{"compound": "triclinic ZnGaAlTe2Se2", "space_group": "P1", "method": "r²SCAN+rVV10", "shear modulus μ [GPa]": 24.6, "modulus of elasticity in tension [GPa]": 61.7, "Poisson's coefficient ν": 0.25, "volumetric mass density [g/cc]": 5.05, "bulk modulus [GPa]": 40.8, "universal anisotropic index": 1.0}
{"compound": "tetragonal Ag9In2Sn", "space_group": "P4/mmm", "method": "r2SCAN", "shear modulus μ [GPa]": 23.3, "modulus of elasticity in tension [GPa]": 64.3, "Poisson's coefficient ν": 0.38, "volumetric mass density [g/cc]": 9.86, "bulk modulus [GPa]": 90.6, "universal anisotropic index": 1.7}
{"compound": "orthorhombic Ca3Au7Ge4", "space_group": "Imm2", "method": "r2SCAN", "shear modulus μ [GPa]": 23.4, "modulus of elasticity in tension [GPa]": 64.7, "Poisson's coefficient ν": 0.38, "volumetric mass density [g/cc]": 10.6, "bulk modulus [GPa]": 89.0, "universal anisotropic index": 1.1}
{"compound": "trigonal GeSb2Te4", "method": "r²SCAN+rVV10", "shear modulus μ [GPa]": 24.2, "modulus of elasticity in tension [GPa]": 58.7}
{"compound": "Y2Pd5Cu5", "space_group": "Pmmm", "method": "r2SCAN", "shear modulus μ [GPa]": 54, "modulus of elasticity in tension [GPa]": 144}
{"compound": "tetragonal CaMgPdGe2", "space_group": "I-4m2", "method": "r2SCAN", "shear modulus μ [GPa]": 44.6, "modulus of elasticity in tension [GPa]": 112, "Poisson's coefficient ν": 0.26, "volumetric mass density [g/cc]": 5.38, "bulk modulus [GPa]": 76.6, "universal anisotropic index": 0.13}
{"compound": "Hf6MoSb2", "space_group": "P-62m", "method": "r2SCAN", "shear modulus μ [GPa]": 42.0, "modulus of elasticity in tension [GPa]": 113, "Poisson's coefficient ν": 0.35, "volumetric mass density [g/cc]": 12.2, "bulk modulus [GPa]": 123, "universal anisotropic index": 2.4}
{"compound": "tetragonal ordered Hf0.5Ti0.5N", "space_group": "P4/mmm", "method": "r2SCAN", "shear modulus μ [GPa]": 181, "modulus of elasticity in tension [GPa]": 448, "Poisson's coefficient ν": 0.24, "volumetric mass density [g/cc]": 9.90, "bulk modulus [GPa]": 283, "universal anisotropic index": 0.27}
{"compound": "orthorhombic TaNbSi", "space_group": "Fmmm", "method": "r2SCAN", "shear modulus μ [GPa]": 116, "modulus of elasticity in tension [GPa]": 296, "Poisson's coefficient ν": 0.27, "volumetric mass density [g/cc]": 10.3, "bulk modulus [GPa]": 215, "universal anisotropic index": 0.20}
{"compound": "orthorhombic Mg3Rh2In", "space_group": "Cmmm", "method": "r2SCAN", "shear modulus μ [GPa]": 27.9, "modulus of elasticity in tension [GPa]": 76.2, "Poisson's coefficient ν": 0.37, "volumetric mass density [g/cc]": 6.42, "bulk modulus [GPa]": 93.5, "universal anisotropic index": 65}
{"compound": "tetragonal Zr4TaN4", "space_group": "I4/m", "method": "r2SCAN", "shear modulus μ [GPa]": 143, "modulus of elasticity in tension [GPa]": 359}
{"compound": "monoclinic AgCuO2", "space_group": "C2/m", "method": "r2SCAN", "shear modulus μ [GPa]": 18.0, "modulus of elasticity in tension [GPa]": 49.5, "Poisson's coefficient ν": 0.37, "volumetric mass density [g/cc]": 7.03, "bulk modulus [GPa]": 50.3, "universal anisotropic index": 12, "observed": "bulk modulus = 118.2 GPa (high-pressure X-ray powder diffraction to 36 GPa)"}
{"compound": "RhIrSi", "space_group": "F-43m", "method": "r2SCAN", "shear modulus μ [GPa]": 59.2, "modulus of elasticity in tension [GPa]": 165, "Poisson's coefficient ν": 0.39, "volumetric mass density [g/cc]": 12.3, "bulk modulus [GPa]": 250, "universal anisotropic index": 4.3}
{"compound": "hexagonal Gd5Sn3", "space_group": "P63/mcm", "method": "r2SCAN", "shear modulus μ [GPa]": 37.8, "modulus of elasticity in tension [GPa]": 93.8, "Poisson's coefficient ν": 0.24, "volumetric mass density [g/cc]": 7.98, "bulk modulus [GPa]": 59.2, "universal anisotropic index": 0.06}
{"compound": "rhombohedral TiMo6", "space_group": "R-3m", "method": "r2SCAN", "shear modulus μ [GPa]": 108, "modulus of elasticity in tension [GPa]": 282, "Poisson's coefficient ν": 0.31, "volumetric mass density [g/cc]": 9.48, "bulk modulus [GPa]": 248, "universal anisotropic index": 0.35}